Within r2SCAN, NaReO4 (I41/a) is found to have a volume of 13.8 Å3/atom.
Ba3 Ge1 O9 Si2 (Amm2) was studied in r2SCAN, where its volumetric mass density equals 4.39 g/cm3 and its atomization energy per atom equals 5.91 eV/atom.
I1 Na1 O3 (R3c) was studied in HSE06, where its calculated band-gap energy equals 3.83 eV.
B2 RuGa (Pm-3m) (under 4.5 GPa) was studied in r2SCAN, where its volume equals 13.2 Å3/atom. In the lab, RuGa (Pm-3m) at ambient pressure shows a volume of 13.64 Å³/atom (diffraction).
rocksalt PbSe (Fm-3m) was studied in PBEsol, where its volume equals 28.4 Å3/atom. In experiments on it, the volume is 28.45 Å³/atom (120 K, diffraction).
Within LDA, YAl2Si2 (P-3m1) is found to have a volume of 19.2 Å3/atom. Experiment gives it a volume of 20.06 Å³/atom (diffraction).
B3 Li1 Rh6 Si1 (P-6m2) was studied in PBEsol, where its electron-phonon-coupling-weighted log-average phonon energy equals 20.4 meV, its intrinsic London penetration depth equals 67 nm, its superconducting coherence length in the clean limit equals 209 nm, its superconducting gap anisotropy on the Fermi surface equals 60 % and its λ × mean-squared phonon energy equals 367 meV².
Cl2 S1 Sc1 Y1 (P3m1) was studied in r2SCAN+rVV10, where its lowest plasma energy ħω_p over all polarisations equals 0.32 eV, its flat-surface solar absorptance equals 45 %, its plasmonic FOM (−Re ε/Im ε) at 633 nm equals 0.00 and its reflectivity at 633 nm equals 41 %.
Within MACE-MPA-0 (machine-learned potential), TiRu3Ta2 (P-3m1) is found to have a compression modulus of 213 GPa.
Al2 Au2 Li1 (P-3m1) was studied in PBEsol, where its phonon-limited electrical resistivity at 300 K in the lowest-resistivity direction equals 7.25 μΩ·cm, its resistivity anisotropy ρ_max/ρ_min equals 1.14, its phonon contribution to the electrical resistivity at 77 K (Ziman formula) equals 1.23 μΩ·cm, its phonon-limited (1/ρ)(dρ/dT) at T = 300 K equals 0.376 % per K, its Drude relaxation time at 300 K equals 17.6 fs and its PBEsol plasma energy equals 5.95 eV.
Within r2SCAN+rVV10, Au1 P1 Te4 Tl2 (I-42m) is found to have a volumetric mass density of 7.92 g/cm3, an atomization energy per atom of 2.83 eV/atom and a DOS(E_F) of 0.113 per eV per atom.
12R-PbI2 was studied in rev-vdW-DF2, where its volume equals 42.5 Å3/atom. In the lab, it shows a volume of 41.84 Å³/atom (diffraction).
Cd1 Mg3 O9 Ta2 (P3) was studied in r2SCAN+rVV10, where its volumetric mass density equals 6.82 g/cm3 and its atomization energy per atom equals 6.17 eV/atom.
Within r2SCAN, Al1 Ge2 Yb2 (P4/mbm) is found to have a calculated band-gap energy of 0.00 eV.
BaMg3Cd2 (P6/mmm) was studied in PBEsol, where its volume equals 26.7 Å3/atom.
Within r2SCAN, LuPdGe2 (Immm) is found to have a modulus of rigidity (G) of 40.4 GPa and a modulus of elasticity of 108 GPa.
Within HSE06, Al2 Ca1 O4 (Cmcm) is found to have a calculated direct band gap of 6.27 eV.
Pd2AlSi (Fm-3m) (wavelength: 633, thickness: 10) was studied in PBEsol, where its lowest plasma energy ħω_p over all polarisations equals 6.62 eV, its reflectivity at 633 nm equals 58 %, its plasmonic FOM (−Re ε/Im ε) at 633 nm equals 0.36, its CIELAB lightness equals 79, its a* (CIE 1976 L*a*b*) equals 0.00 and its CIE 1976 colour parameter b* equals 5.
A 2D slab of As2 Se3 (C2/m) (1-layer) was studied in PBE+D3(BJ), where its cleavage energy equals 0.50 J/m2.
Cd1 Cs1 Se3 Y1 (Cmcm) was studied in r2SCAN+rVV10, where its static dielectric constant κ equals 11.0.
Within PBEsol, Al2 Ta1 Zr1 (P4/mmm) is found to have an enthalpy of formation of -0.32 eV/atom.
Within PBEsol, B3 In1 N4 (P-43m) (ε_biax = +0.75% in the (001) plane) is found to have a VRH Poisson's ratio of 0.267, a longitudinal sound velocity v_l (polycrystalline) of 9.410 km s⁻¹, a polycrystalline transverse sound velocity of 5.303 km s⁻¹ and an elastic Debye temperature θ_D of 877.0 K.
Cl2 Cr1 (Immm) (double counting: following, kelvin: 600) was studied in PBEsol+DMFT at 600 K, paramagnetic, where its calculated energy gap of the paramagnetic state from dynamical mean-field theory equals 2.1 eV, its maximum single-axis long-lived local moment of the paramagnetic phase from DMFT equals 4.0 μ_B and its largest instantaneous local magnetic moment along one axis from DMFT equals 4.03 μ_B.
cubic GaAs (-1.5% [001] uniaxial strain) was studied in PBEsol, where its volumetric mass density equals 5.244 g/cm3, its mean nearest-neighbour (NN) spacing equals 2.460 Å, its smallest first-neighbour distance of arsenic equals 2.460 Å, its longest As bond length in the first coordination shell equals 2.460 Å and its ⟨ε_⊥⟩ equals 0.490 %. Experiment gives unstrained GaAs (zincblende, F-43m) a density of 5.32 g/cm³ (300 K).
Al1 Cd1 Ir1 S4 (Imma) was studied in PBE, where its volumetric mass density equals 5.58 g/cm3, its formation energy ΔE_cp relative to the most competing phases equals -21 meV/atom and its atomization energy per atom equals 4.13 eV/atom.
Al1 Nb1 O4 (I4_1md) was studied in r2SCAN, where its calculated band-gap energy equals 2.60 eV.
Br4 S1 W1 (I4) was studied in r2SCAN+D4, where its enthalpy of formation equals -0.57 eV/atom.
Within r2SCAN, N2 Ta1 W1 (P3m1) (+2% [0001] uniaxial strain) is found to have a ⟨ε_⊥⟩ of -0.968 %.
Within TPSS, perovskite Ti3AlC is found to have a volume of 14.5 Å3/atom.
Within PBE, C1 Re1 (P-6m2) is found to have a minimum directional plasma frequency of 6.93 eV, a largest principal value of the plasma frequency tensor of 7.69 eV, an RMS Fermi velocity v_F,rms of 7.09 10⁵ m/s, a ρλ figure of merit of 7.3 10⁻¹⁶ Ω m², a resistivity–mean free path product along the most favorable axis of 5.9 10⁻¹⁶ Ω m² and a ρλ along the worst axis of 8.3 10⁻¹⁶ Ω m².
As2 Cs1 Ir1 Pt1 (I-4m2) was studied in PBEsol with the coupling to phonons, where its electronic specific heat coefficient γ equals 13.73 mJ/(mol K²).
F4 In1 Na1 (I4_1/amd) was studied in HSE06, where its calculated direct band gap equals 5.96 eV.